| Compound | Space group | System | expt. | Method | Volume [Å^3/atom] |
|---|---|---|---|---|---|
| C15 Laves phase Rh₂Ba | - | - | - | GGA-PBE | 20.8 |
| Na | No. 194 | - | volume 37.81 Å³/atom (5 K, diffraction) | PET-OMAD-S (machine-learned potential) | 36.4 |
| Cs3LuO3 | C2/m | - | - | r²SCAN+rVV10 | 25.5 |
| rutile SnO₂ | - | +1.5% biaxial strain in the (001) plane | unstrained SnO2 (P42/mnm): volume 11.97 Å³/atom (diffraction) | GGA-PBEsol | 12.5 |
| TlCs₂SbCl₆ | No. 225 | - | - | HSE | 37.3 |
| Hg₂TeO₃ | No. 28 | at 1 GPa | Hg2TeO3 (Pma2) at ambient pressure: volume 19.69 Å³/atom (diffraction) | r²SCAN+D3(BJ) | 18.7 |
| beta-AlCo | - | - | - | GGA-PBE | 11.7 |
| NiSrF₆ | No. 166 | - | volume 12.02 Å³/atom (diffraction) | r²SCAN | 12.1 |
| Al₃GaPt₂ | No. 115 | - | - | r²SCAN+rVV10 | 17.1 |
| Ti₂N₂O | No. 36 | - | - | GGA-PBE | 16.7 |
| V₂BiKO₆ | No. 107 | - | - | r²SCAN+U | 13.5 |
| Bi₅TiDy₃ | No. 193 | - | - | r²SCAN+rVV10 | 26.7 |
| La₆LiSb | No. 225 | - | - | GGA-PBEsol | 30.3 |
| InScN₂ | No. 156 | - | - | RPBE | 15.6 |
| LaB2O4Cl | C2 | - | LaB2O4Cl (P-1): volume 13.53 Å³/atom (diffraction) | GGA-PBEsol | 13.3 |
| La2Hf5O13 | P1 | - | - | r²SCAN | 12.5 |